Al₂GaP₃ (P3m1, no. 156), 2 GPa
functional: DFT-r2SCAN
change in cell volume: -2.098 %

Cd₃AsI₂Br (Pm, no. 6)
functional: r2SCAN+rVV10 shifted to the HSE06 gap
refractive index at 589 nm for light polarized at 16° to a: 2.46
n(589 nm) at 17° from c: 2.58
refractive index along the b axis at 589 nm: 2.62

Pd₃Ni (P6₃/mmc, no. 194)
functional: DFT-r2SCAN
Vzz(Ni): -0.29 ×10²¹ V/m²
ηQ(Ni): 0.00
magnitude of the Ni quadrupole coupling constant: 1.13 MHz
max. NQR freq. (Ni): 0.565 MHz

CrAg₃O₄Cl (P4/nmm, no. 129), p-type conduction
functional: HSE06 with spin–orbit coupling
maximum S²σ/τ at 300 K: 22 ×10¹⁰ W/(m K² s)
maximum S²σ/τ at 600 K: 40 ×10¹⁰ W/(m K² s)
maximum S²σ/τ at 900 K: 53 ×10¹⁰ W/(m K² s)

AlGa₆AsSb₆ (Imm2, no. 44), +1% uniaxial strain parallel to [100]
functional: HISS+SOC
computed Eg: 1.1 eV

Mo₂ScTlO₈ (P-3m1, no. 164)
functional: r2SCAN shifted to the HSE06 gap
n(0): 1.94
ε∞: 3.77
n(589 nm): 1.99
optical anisotropy Δn in the long-wavelength limit: 0.033
double refraction for 589 nm light: 0.031
Abbe number: 26

Ga₂B₃ (P-3m1, no. 164)
functional: DFT-r2SCAN
atomic volume: 12 A^3/atom

InAgPtMg (F-43m, no. 216), lattice fixed to that of MgPtCuIn
functional: DFT-HSE06
remark: without LO-TO splitting
highest-frequency Γ mode without LO–TO splitting: 266 1/cm

ScCoAl4 (Pmma)
functional: DFT-r2SCAN
Vzz(Sc): 2.71 ×10²¹ V/m²
ηQ(Sc): 0.84
magnitude of the Sc quadrupole coupling constant: 14.4 MHz
max. NQR freq. (Sc): 2.85 MHz
Vzz(Co): -2.54 ×10²¹ V/m²
ηQ(Co): 0.14

Mn3Co4Si (I4/mmm)
functional: DFT (LDA)
remark: doubtful: it includes the strain energy of another functional's geometry
E_f: -0.1 eV per atom

zinc-blende BAs, diffusion of interstitial Ru, q=0, unpaired electrons: 2
functional: DFT-HSE06
remark: this method missed its lab check
E_mig for diffusion in three dimensions: 2.14 eV

BaPdAgGa (R3m)
functional: HSE12s
bulk elastic modulus: 48 GPa

orthorhombic perovskite AlScO₃, conduction electrons
functional: HSE06 with spin–orbit coupling
thermopower at 600 K for a doping level of 1e+18 cm⁻³: -794 μV/K
thermopower at 600 K for a doping level of 1e+19 cm⁻³: -596 μV/K
thermopower at 600 K for a doping level of 1e+20 cm⁻³: -398 μV/K
thermopower at 600 K for a doping level of 1e+21 cm⁻³: -204 μV/K

YCu5Al7 (Imm2)
functional: DFT-r2SCAN
unscreened free-carrier plasma energy ħω_p: 4.72 eV
smallest principal value of unscreened ħω_p: 4.09 eV
position of the lowest plasmon resonance: 16.01 eV
solar-weighted absorptance of an optically thick sample: 36 %
luminous transmittance of a 10 nm thick film: 14 %
width of the photon-energy range with hyperbolic dispersion: 0.00 eV

PtNbHf₂ (P4/mmm, no. 123)
functional: DFT-r2SCAN
volume-specific absorption cross-section σ_abs/V of a small sphere in H₂O (400–700 nm): 17 μm²/μm³
volume-specific absorption cross-section σ_abs/V of a small sphere in H₂O (700–1350 nm): 4.4 μm²/μm³

ZnNb₄Ta (P4/mmm, no. 123)
functional: DFT-r2SCAN
worst-axis ρ0λ: 15.4 ×10⁻¹⁶ Ω m²

BiRbGeS₄ (P2₁/c, no. 14)
functional: r2SCAN+rVV10
Pugh's ductility index (B/G): 1.51
longitudinal elastic wave velocity (vl): 3.10 km s⁻¹
S-wave velocity VS: 1.84 km s⁻¹
mean acoustic wave velocity: 2.04 km s⁻¹
TD: 203 K
theoretical minimum κL: 0.42 W/(m·K)

cubic SrF₂(110)/cubic CaS(100) stack
functional: r2SCAN+rVV10
W_sep: 0.86 J/m^2
shortest interfacial contact distance: 2.43 Å
potential step due to the interface dipole: -1.87 eV

Sc2O3 (Ia-3), Ag migration by the interstitial mechanism, bixbyite, charge +1
functional: DFT-HSE06
barrier to long-range migration in three dimensions: 1.24 eV

Co₄YBaO₇ (Cmc2₁, no. 36)
functional: r2SCAN+U
net spin moment: 0.0 μB per atom

NiTaZrSi₃ (Amm2, no. 38)
functional: PET-OMat-S (machine-learned potential)
lowest zone-center optical phonon frequency (negative if imaginary): 126.8 1/cm

PbCaF₄ (P4/mmm, no. 123)
functional: HSE06+BSE
binding energy Eb of the lowest-energy direct exciton: 1.089 eV
spectral position of the lowest-energy bright exciton: 4.926 eV
refractive index at 589 nm including excitonic effects: 1.815

Pd₉Mn₇ (I4/mmm, no. 139), isolated Sn solute atom
functional: DFT-r2SCAN
remark: it replaces Mn
enthalpy of solution at saturation: -0.08 eV
volume difference relative to the pure host: 5.2 Å³ per solute atom

KFrPo₂ (P-6m2, no. 187)
functional: r2SCAN+rVV10
energy above the hull (EAH): 67 meV atom⁻¹
ρ: 5.36 g/cm³
formation energy with SOC: -0.769 eV per atom
D(EF) with spin-orbit interaction: 0.26 per eV per atom

chalcopyrite GaAgSe₂
functional: evGW0@r2SCAN
computed Eg: 1.4 eV
experiment: band gap = 1.8 eV (powder, optical band gap)

orthorhombic SrSn(111)/cubic SrTiO₃(110) stack
functional: r2SCAN+rVV10
shortest interfacial contact distance: 2.48 Å
potential step due to the interface dipole: -0.46 eV

C₁₆H₁₄F₃NO₃ (P-1, no. 2)
functional: r2SCAN+rVV10
electron effective mass along a: 1.3 m_0

NbCaN₂ (R-3m, no. 166)
functional: DFT-r2SCAN
transport spin polarisation Pt (negative for minority spin): 0.00 %
smallest principal value of the plasma frequency tensor: 3.66 eV
largest principal value of the plasma frequency tensor: 5.53 eV
product of bulk resistivity and electron mean free path: 11.2 10⁻¹⁶ Ω m²
resistivity–mean free path product along the most favorable axis: 9.2 10⁻¹⁶ Ω m²
worst-axis ρλ product: 20.1 10⁻¹⁶ Ω m²

LuIn (Pm-3m)
functional: r2SCAN+rVV10
shear modulus: 24 GPa
E-modulus: 63 GPa

2H-GaAs, Hᵢ defect
functional: r2SCAN with HSE06 band edges
zero-phonon line for hole capture in charge state 0: 1.02 eV
relaxation energy E_rel (hole capture, initial charge 0): 0.39 eV
average vibrational quantum for hole capture by a center of charge 0: 148 meV
classical energy barrier for hole capture by multiphonon emission at charge 0: 0.26 eV
Eem (radiative h⁺ capture, initial charge 0): 0.63 eV
full width at half maximum of the emission band at 300 K for hole capture at charge 0: 0.57 eV

BeCd₄Te₅ (I-4, no. 82)
functional: DFT-r2SCAN
powder SHG coefficient: 42.9 pm/V
maximum second-order NLO coefficient d for co-polarized fundamental and SH waves: 58.6 pm/V
Miller coefficient: 0.159 pm/V

ZrCdF₆ (Fm-3m, no. 225)
functional: DFT-PBEsol
remark: without LO-TO splitting
highest-frequency Γ mode without LO–TO splitting: 637 1/cm